* strontium platinum aluminum silicide (Sr2Pt4Al3Si) (P-4m2): DFT (r2SCAN) reflectivity (450 nm) 55 %, reflectivity (550 nm) 60 %, reflectivity (633 nm) 62 %, reflectivity (650 nm) 63 %
* V5CrMn4 (P4/mmm): DFT (r2SCAN) ΔHf -0.2 eV/atom
* Y2Mo3Ge4 (Pnma): DFT (r2SCAN) N(EF) 0.30 per eV per atom
* CdSnBrCl3 (Cmcm): r2SCAN+rVV10 hole effective mass along the c axis 0.44 m_e, hole eff. mass (b direction) 2.8 m_e, hole eff. mass (a direction) 3.0 m_e
* hafnium zirconate (Cmmm): DFT (r2SCAN) αV/3 at 200 K 2.1 ppm/K, αV/3 at room temperature 3.2 ppm/K, αV/3 at 400 K 3.8 ppm/K, αV/3 at 500 K 4.1 ppm/K, αV/3 at 700 K 4.5 ppm/K, αV/3 at 1000 K 4.7 ppm/K
* CsTiO(NO3)3 (P2_1): at 0 K, r2SCAN+rVV10 maximum rij^S 66.34 pm/V, maximum n³r (clamped) 315.8 pm/V, maximum clamped electro-optic figure of merit n³r/ε (ε along the field) 22.98 pm/V
* hafnium titanium tin oxide (HfTiSnO6) (P4_2nm): DFT (r2SCAN) rigidity modulus 107 GPa, Young's modulus 276 GPa, transverse contraction ratio 0.29, volumetric mass density 6.96 g/cm³, hydrostatic bulk modulus 219 GPa, universal elastic anisotropy (AU) 1.5
* nickel indium arsenide (Ni7InAs2) (I4/mmm): DFT (r2SCAN) nickel 3d occupation number per atom 8.9, occupied Ni 3d band centre relative to EF -1.98 eV, indium 5s occupation number per atom 1.3, occupied In 5s band centre relative to EF -6.92 eV, indium 5p occupation number per atom 2.6, occupied In 5p band centre relative to EF -3.88 eV
* iridium silicide (Ir5Si3) (P4/nmm): DFT (r2SCAN) volumetric mass density 15.19 g/cm³, cohesive energy per atom 6.81 eV/atom, density of states at the Fermi energy 0.439 per eV per atom
* palladium gallium phosphide (Pd5GaP) (P4/mmm): r2SCAN with spin–orbit coupling (remark: The undoped crystal's own electrons and holes change the coefficient by 10 μV/K or more up to 10²⁰ per cm³ at 300 K, up to 10²¹ at 600 K and up to 10²¹ at 900 K, and the second set's often at heavier doping and lower temperature too. Those values, of which some even have their sign reversed, hang on the overlap, and on giving electrons and holes the same relaxation time. r2SCAN can close a real gap) undoped Seebeck coefficient at room temperature in the density-of-states scattering model 8 μV K⁻¹, undoped Seebeck coefficient at 600 K in the density-of-states scattering model 11 μV K⁻¹, undoped Seebeck coefficient at 900 K in the density-of-states scattering model 12 μV K⁻¹
* Ca-Zn-Al compound CaZn9Al2 (I4_1/amd): DFT (r2SCAN) ε2^inter(0.5 eV) 150, ε2^inter(0.75 eV) 80, ε2^inter(1 eV) 57, ε2^inter(1.25 eV) 57, ε2^inter(1.5 eV) 52, ε2^inter(2 eV) 39
* Pd on an α-Ga2O3(0001) substrate: DFT (r2SCAN) interface energy E_int 1.62 J/m^2
* La-Y-Ag compound La3Y4Ag (P4/mmm): DFT (r2SCAN) worst-axis ρ0λ 117 ×10⁻¹⁶ Ω m²
* Na3NiPd3O8 (C2/m): r2SCAN+U energy above the convex hull 66 meV atom⁻¹, volumetric mass density 5.51 g/cm³
* film of hexagonal Zr(0001) on rhombohedral FeBO3(0001): r2SCAN+rVV10 d_min (film–substrate) 2.15 Å, potential step due to the interface dipole -2.08 eV
* Zn-Ga-Al compound ZnGa4Al2 (P2_1/m): DFT (r2SCAN) real permittivity ε′ at 633 nm -47, imaginary part of the dielectric constant at a wavelength of 633 nm 32
* Ti-Ni compound Ti2Ni (I4/mcm): DFT (r2SCAN) atomic volume 15 Å³ per atom; vs observed: Ti2Ni (Fd-3m): volume = 14.94 Å³/atom (diffraction)
* yttrium rhodium lead silicide (Y2Rh2PbSi) (Imma): DFT (LDA) electronic density of states near the Fermi level (within about 0.4 eV) 0.691 states/eV per atom
* thallium cadmium indium chloride (Tl2CdInCl5) (Immm): hybrid DFT (HSE06) theoretical band gap 3.9 eV
* sodium thallium rhodium oxide (Na4TlRh3O8) (R-3m): DFT (r2SCAN) energy above the convex hull 25 meV atom⁻¹, cohesive energy per atom 4.13 eV/atom, volumetric mass density 6.66 g/cm³, ΔHf (incl. SOC) -1.288 eV/atom
* TiV5(PO4)6 (P1): r2SCAN+U stiffness matrix element C45 -2.6 GPa, stiffness matrix element C46 0.6 GPa, stiffness matrix element C56 5.8 GPa
* Nb2FeIr5 (Amm2): r2SCAN with spin–orbit coupling magnetic anisotropy energy density 0.94 MJ/m³, magnetic anisotropy energy (MAE) 0.69 meV per magnetic atom
* Rb2GeTe3 (C2/m): r2SCAN+rVV10 average atomic basin volume of rubidium from Bader analysis 31.3 Å^3, average atomic basin volume of germanium from Bader analysis 20.6 Å^3, average atomic basin volume of tellurium from Bader analysis 54.0 Å^3
* Y3BiO3 (C2/m), (100) surface, ending in O over YBi: DFT (r2SCAN) specific surface energy 0.8 J/m^2